We ran PBEsol on body-centered cubic K (+1% [110] uniaxial strain) and found that its electron-phonon mass enhancement parameter λ is 0.124 and its electronic mean free path at room temperature is 37.89 nm. Measurements on unstrained K (Im-3m) find an electron–phonon coupling constant of 0.11 (point-contact (transport-like) lambda, free-electron model, point-contact spectroscopy).
When monoclinic Fe$_2$Se$_3$ (C2/m) is calculated with r²SCAN, the density ρ is 4.39 g/cm³ and the atomization energy per atom is 3.70 eV per atom.
We ran r²SCAN on Li5NiCuSi2 (P21/m) and found that its highest zone-centre vibrational wavenumber excluding the longitudinal-optical (LO) shift is 489 cm⁻¹, its lowest optic-mode frequency ω$_{opt}$,min is 86 cm⁻¹ and its phonon ω$_{rms}$ is 309 cm⁻¹.
We ran r²SCAN on cubic Li$_2$NiGe (F-43m) and found that its density ρ is 5.00 g/cm³, its decomposition energy (negative if stable) is 23 meV per atom, its atomization energy per atom is 3.27 eV per atom and its DOS at the Fermi level is 0.41 per eV per atom.
We ran r²SCAN on trigonal Li$_5$ON (P3m1) and found that its net magnetization is 0.00 μB per atom.
We ran HSE06 on orthorhombic K$_2$O$_2$ (Cmce) (remark: without LO-TO splitting) and found that its highest phonon wavenumber at q = 0 (without LO–TO splitting) is 894 cm⁻¹. When K2O2 (Cmce) is measured, the highest zone-centre phonon is 762 cm⁻¹ (powder, Raman).
When trigonal Si(BO$_3$)Cl (P-3) is calculated with vdW-DF-cx, the E$_{exfol}$ is 12.5 meV Å⁻².
We ran r2SCAN, from the optical spectrum on hexagonal Li$_2$NiGe$_3$ (P6$_3$/mmc) and found that its ħω_p (Drude) is 4.55 eV.